HfSiIr (Pnma, Z = 4, polycrystal, powder X-ray diffraction) was studied experimentally, and its conventional cell volume equals 187.6 Å³.

Ba2NaReO6 (Fm-3m, Z = 4, single crystal, single-crystal diffraction) was studied experimentally, and its conventional cell volume equals 571.3 Å³.

Cs2HfCl6 (Fm-3m, 36 atoms per cell, 12 K, powder X-ray diffraction) was studied experimentally, and its conventional cell volume equals 1092 Å³.

LiMgSb (MgAgAs type, F-43m, Z = 4) was studied experimentally, and its conventional cell volume equals 287.5 Å³.

Mg15Si2Ir5 (P42/n, 88 atoms per cell, diffraction) was studied experimentally, and its conventional cell volume equals 1643 Å³.

Bi2Pd (I4/mmm, 6 atoms per cell, diffraction) was studied experimentally, and its conventional cell volume equals 146.7 Å³.

Fe3H6PbS2O14 (R-3m, hexagonal axes, Z = 6, diffraction) was studied experimentally, and its conventional cell volume equals 1556 Å³.

As measured, Nd2NiO4 (Cmce, Z = 4, diffraction) is found to have a conventional cell volume of 364.1 Å³.

As measured, BaCaCO3 (P63mc, 12 atoms per cell, diffraction) is found to have a conventional cell volume of 309 Å³.

SrI2O6 (P-1, Z = 4, 296 K, diffraction) was studied experimentally, and its conventional cell volume equals 578.2 Å³.

Sr3Mo2O7 (I4/mmm, 24 atoms per cell, powder, X-ray diffraction) was studied experimentally, and its conventional cell volume equals 324 Å³.

As measured, ScN (face-centred cubic, Fm-3m, Z = 4) is found to have a conventional cell volume of 90.88 Å³.